Calculated properties

PBEsol predicts that AlN: AlN with 1 Ge added, and 1 Al and 2 N removed, in charge state −1, structure 6d68fb has a ΔE vs. initial structure of -0.77 eV.

PBEsol predicts that YRh3C (No. 221) (remark: without LO-TO splitting) has a highest phonon wavenumber at q = 0 (without LO–TO splitting) of 384 1/cm.

PBEsol gives γ-TiAl (P4/mmm) (+1.5% biaxial strain in the (001) plane) a ρλ figure of merit for basal-plane transport of 8.162 10⁻¹⁶ Ω m², a product of resistivity and electron mean free path along the c direction of 10.54 10⁻¹⁶ Ω m² and an average in-plane stress (σ_xx + σ_yy)/2 (tensile > 0) of 2.253 GPa.

r2SCAN+rVV10 predicts that CuHgTeI (No. 160) has an atomic volume of 32 Å3/atom.

r2SCAN predicts that VO2 (No. 14) has a mass density of 4.72 g/cm3, a formation energy ΔE_cp relative to the most competing phases of 14 meV/atom, a cohesive energy of the solid of 6.07 eV atom⁻¹ and a density of states at the Fermi energy of 0.22 per eV per atom. In experiments on VO2 (monoclinic, P21/c), the cohesive energy is 5.9241 eV per atom (0 K). In experiments on VO2 (C4 (rutile type), P42/mnm), the density is 4.65 g/cm³.

r2SCAN predicts that KCuSc2Te4 (P2/m) has a formation enthalpy of -1.2 eV atom⁻¹.

PBEsol, quasi-harmonic to first order predicts that PmErIn2Te4 (No. 166) has a PBEsol coefficient of linear thermal expansion (CLTE) at room temperature, averaged over the three axes of 20.3 ppm/°C and a GGA-PBEsol mean Grüneisen coefficient at room temperature of 1.55.

r2SCAN+U predicts that Li3NbO4 (No. 13) (no spin) has a mass density of 3.97 g/cm3.

r2SCAN predicts that SrMnGe (No. 38) has an atomic volume of 25 Å3/atom. Measurements on SrMnGe (P4/nmm) find a volume of 24.24 Å³/atom (diffraction).

PBE gives BP (No. 225) a theoretical band gap of 0.0 eV. Experiment gives BP (adamantine, F-43m) a band gap of 2.0 eV (300 K).

a fit to the RPA's screening (on r2SCAN's bands) predicts that LiSmSe2 (No. 166) has an inverse screening radius of 1.20 Å⁻¹.

r2SCAN gives TiNb2N3 (No. 187) an intrinsic resistivity at 300 K of 58 μΩ-cm.

PET-OMAD-S (machine-learned potential) predicts that InAlN2 (R3m) (+0.8% biaxial strain in the (0001) plane) has a mean κ_lat (T = 300 K) of 67.35 W m⁻¹ K⁻¹, a lattice thermal conductivity κ_⊥ (normal to c) at room temperature of 72.11 W m⁻¹ K⁻¹, a c-axis lattice thermal conductivity at room temperature of 57.85 W m⁻¹ K⁻¹ and a Tr(κ_L)/3 at room temperature with zero isotopic mass variance of 68.00 W m⁻¹ K⁻¹.

HSE06 predicts that DyAlO3 perovskite has an atomic volume of 10 Å3/atom.

r2SCAN+rVV10 predicts that NaSnSb (No. 186) has a formation enthalpy of -0.3 eV atom⁻¹.

GLLB-SC gives SrHgO2 (No. 166) a theoretical E_g (direct) of 5.189 eV.

r2SCAN gives AgAu (No. 51) a formation enthalpy of -0.1 eV atom⁻¹. When Ag0.5Au0.5 (alloy, Fm-3m) is measured, the formation enthalpy is -0.95 kcal/mol (solid solution).

GW (G0W0 from PBE) predicts that Mg3Sb2 (P-3m1) (-1.5% uniaxial strain along [11-20]) has a theoretical E_g (direct) of 1.744 eV.

LDA gives h-BN (No. 194) (+2% biaxial strain in the (0001) plane) (remark: doubtful) a hole effective mass (harmonic mean over directions) of 0.923 m_0.

r2SCAN with independent particles and r2SCAN's gap, at long wavelengths gives Cs2TlBiH2 (No. 44) (gap: own, wavelength: 589, thickness: 500) an index of refraction n(λ → ∞) at the independent-particle level of 2.85 and a long-wavelength birefringence in the independent-particle approximation of 1.060.

PBEsol gives wurtzite ZnS (P63mc) an atomic volume of 19 Å3/atom. In the lab, it shows a volume of 19.81 Å³/atom (diffraction).

r2SCAN gives Sr3Fe2AlO8 (No. 47) a maximum local magnetic moment of 3.30 μ_B, a saturation magnetisation μ_0M_s of 0.00 T, an absolute DOS spin polarization at E_F of 0.0 % and an E(lowest non-FM order) − E(FM) of -15 meV per magnetic atom.

r2SCAN predicts that cubic Rb2S (+1.5% uniaxial strain along [001]) has a strain energy of 0.621 meV/atom and a uniaxial stress (+ tensile, − compressive) of 0.360 GPa.

r2SCAN gives AuGa4 (Im-3m) a mass density of 7.33 g/cm3, a formation energy ΔE_cp relative to the most competing phases of 361 meV/atom, a cohesive energy of the solid of 2.73 eV atom⁻¹ and a density of states at the Fermi energy of 0.42 per eV per atom.

PET-OMat-S (machine-learned potential) gives ScAlN2 (No. 129) (+1.6% biaxial strain in the (001) plane) an atomic volume of 10 Å3/atom.

an independent-particle absorption spectrum (r2SCAN+U, shifted to HSE06's gap) gives CuFeCl4 (C2/c) (gap: HSE06, wavelength: 589, thickness: 500) a theoretical optical absorption edge minus bandgap of 0.16 eV, a polarization anisotropy of the absorption onset of 0.05 eV, an optical absorption coefficient α at 589 nm of 3.06 per μm, a photovoltaic efficiency limit for an absorber thickness of 500 nm of 23.5 %, a real part of the complex refractive index at 589 nm of 1.59 and a birefringence value (Δn) at λ = 589 nm of 0.644.

HSEsol predicts that Rb2TaO2N (No. 63) has an atomic volume of 19 Å3/atom.

r2SCAN predicts that LaBeSi (No. 187) has a mass density of 4.77 g/cm3, a cohesive energy of the solid of 4.75 eV atom⁻¹ and a density of states at the Fermi energy of 0.34 per eV per atom.

GW (G0W0 from PBE) predicts that GaAlBAs3 (No. 156) (+0.8% biaxial strain in the (0001) plane) has a theoretical band gap of 0.7 eV.

r2SCAN+rVV10 predicts that YAlCO (No. 166) has an atomic volume of 13 Å3/atom.

PET-OMat-S (machine-learned potential) gives BaSrPd4As4 (No. 65) a formation enthalpy of -0.7 eV atom⁻¹.

r2SCAN gives B2 CoGa (Pm-3m) (no spin) a bulk modulus K of 204 GPa.